DFT results

Q: What does HSE06 give for AlB2-type TaB₂ (P6/mmm)?
A: The density of states within about 0.4 eV of the Fermi level is 0.284 states/eV per atom.

Q: What does LDA give for monoclinic VMoAlGe₃ (Cm)?
A: The density of states within about 0.4 eV of the Fermi level is 0.537 states/eV per atom.

Q: What does MS-PBEl give for monoclinic SrSb₂ (P2₁/m)?
A: The density of states within about 0.4 eV of the Fermi level is 0.246 states/eV per atom.

Task: estimate the LDA result for trigonal Cu₂Au₇ (P-31m).
Answer: density of states within about 0.4 eV of the Fermi level 0.270 states/eV per atom

Task: estimate the PBEsol result for trigonal Hf₁₀Ga₆N (P-31m) ([11-20]–[1-100] shear strain: +1.5%).
Answer: density of states within about 0.4 eV of the Fermi level 0.676 states/eV per atom, energy relative to the unstrained cell 0.844 meV/atom and shear stress 1.064 GPa

Q: What does r2SCAN give for hexagonal Sc₆ZnSb₂ (P-62m)?
A: The density of states within about 0.4 eV of the Fermi level is 1.140 states/eV per atom.

Q: What does r²SCAN+D3(BJ)-ATM give for a Nb_Rh⁰ center (site 2 of 2) in tetragonal HfNbRh₆ (P4/mmm) (supercell of 32 atoms)?
A: The density of states within about 0.4 eV of the Fermi level is 0.659 states/eV per atom.

Task: estimate the r2SCAN result for Zr2TiN2 (C2/m).
Answer: density of states within about 0.4 eV of the Fermi level 0.412 states/eV per atom

Task: estimate the HISS result for Ag substituting for Mo in Mo2C (P-31m) (1 in 18).
Answer: density of states within about 0.4 eV of the Fermi level 0.395 states/eV per atom

Task: estimate the r2SCAN result for tetragonal RuCo₂Ni₂Si₁₀ (I4/mmm).
Answer: density of states within about 0.4 eV of the Fermi level 0.282 states/eV per atom

Q: What does r²SCAN+D3(BJ) give for KCu4S3 (P4/mmm)?
A: The density of states within about 0.4 eV of the Fermi level is 0.484 states/eV per atom.

Q: What does r²SCAN+rVV10 give for a Ga_Mn center in tetragonal BaMn₂PAs (I4mm) (1/10 substitution) (remark: doubtful: the cells may be in different spin or electronic states, so their differences needn't come from the stated change)?
A: The density of states within about 0.4 eV of the Fermi level is 0.510 states/eV per atom.

Task: estimate the r2SCAN result for a Siᵢ⁰ center in orthorhombic BaCu₂Si (Pmmn) (supercell of 32 atoms).
Answer: density of states within about 0.4 eV of the Fermi level 0.417 states/eV per atom

Q: What does PBEsol give for RuCoNiCu2Al5 (Amm2)?
A: The density of states within about 0.4 eV of the Fermi level is 0.333 states/eV per atom, the shear modulus (Hill average) is 83.81 GPa, the Young's modulus (Hill average) is 215.7 GPa, the highest zone-centre vibration of the computed cell is 389.1 cm⁻¹, the largest spin moment on one atom is 0.129 μB and the energy of mixing from RuNi2Cu2Al5 and RuCo2Cu2Al5 in the Amm2 structure is -5.215 meV/atom.

Task: estimate the HSE06 result for an Ir_Ti center (6-fold site) in epsilon-TiO (1/18 substitution).
Answer: density of states within about 0.4 eV of the Fermi level 0.117 states/eV per atom

Task: estimate the LDA result for Nb4NiP (P4/mcc).
Answer: density of states within about 0.4 eV of the Fermi level 0.866 states/eV per atom

Task: estimate the TM result for a Pt_Ag center in tetragonal Ti₂Pd₃Ag (P4mm) (1/4 substitution).
Answer: density of states within about 0.4 eV of the Fermi level 0.549 states/eV per atom

Task: estimate the AM05 result for V4FeCo5Al2 (I4/mmm).
Answer: density of states within about 0.4 eV of the Fermi level 1.106 states/eV per atom, spin polarisation near the Fermi level 26.33 % and largest spin moment on one atom 1.217 μB

Task: estimate the LAK result for a Co_V center in D022 VAl₃ (I4/mmm) (1/9 substitution).
Answer: density of states within about 0.4 eV of the Fermi level 0.257 states/eV per atom

Task: estimate the PBEsol result for Ti5Sn4 (P63/mcm).
Answer: density of states within about 0.4 eV of the Fermi level 0.767 states/eV per atom

Q: What does PBEsol give for a Pt_Ge center in C11b MoGe₂ (1/18 substitution)?
A: The density of states within about 0.4 eV of the Fermi level is 0.402 states/eV per atom.

Q: What does HSE06 give for Au5Sn (R32)?
A: The density of states within about 0.4 eV of the Fermi level is 0.230 states/eV per atom.

Task: estimate the HSE06 result for hexagonal ordered AlSb₀.₅As₀.₅ (P-6m2) ((3+3) SL).
Answer: density of states within about 0.4 eV of the Fermi level 0.261 states/eV per atom

Q: What does PBEsol give for monoclinic KRuPb₂O₆ (P2₁/c)?
A: The density of states within about 0.4 eV of the Fermi level is 0.386 states/eV per atom, the spin polarisation near the Fermi level is 26.00 %, the shear modulus (Hill average) is 27.93 GPa, the Young's modulus (Hill average) is 73.19 GPa, the largest spin moment on one atom is 0.645 μB and the Poisson's ratio (Hill average) is 0.310.

Q: What does PBEsol give for InNiCu2Sn8 (I4/mmm)?
A: The density of states within about 0.4 eV of the Fermi level is 0.473 states/eV per atom.

Task: estimate the optB86b-vdW result for tetragonal Pt₄CuAg (I-4m2) (remark: doubtful).
Answer: density of states within about 0.4 eV of the Fermi level 0.407 states/eV per atom

Task: estimate the LDA result for a Bi_Sc center (next to 1 C, 1 N and 4 O) in tetragonal Sc₄CNO₂ (I4/mmm) (1/16 substitution).
Answer: density of states within about 0.4 eV of the Fermi level 0.247 states/eV per atom

Q: What does r2SCAN give for tetragonal Mg₄Ru₂CuAg (P4/mmm) ((1+1) SL)?
A: The density of states within about 0.4 eV of the Fermi level is 0.451 states/eV per atom.

Task: estimate the PBEsol result for orthorhombic MoCoGe (Pnma).
Answer: density of states within about 0.4 eV of the Fermi level 0.935 states/eV per atom

Q: What does PBEsol give for U2AsN2 (P-3m1)?
A: The density of states within about 0.4 eV of the Fermi level is 1.699 states/eV per atom, the spin polarisation near the Fermi level is 56.50 % and the largest spin moment on one atom is 1.037 μB.
In the lab, it shows an ordered moment of 1.6 μB (for U, 4 K, neutron diffraction).

Task: estimate the r²SCAN+SOC result for a v_Zr⁰ center (site 4 of 4) in monoclinic Zr₇C₂N₅ (C2/m) (supercell of 42 atoms).
Answer: density of states within about 0.4 eV of the Fermi level 0.219 states/eV per atom

Task: estimate the LDA result for orthorhombic CoNi₄Ag₃ (Cmmm).
Answer: density of states within about 0.4 eV of the Fermi level 1.206 states/eV per atom, spin polarisation near the Fermi level -61.27 %, largest spin moment on one atom 1.782 μB, magnetocrystalline anisotropy (positive for an easy axis) 0.012 meV/atom, magnetocrystalline anisotropy per volume (positive for an easy axis) 0.157 MJ/m³ and orbital moment of the most magnetic element 0.108 μB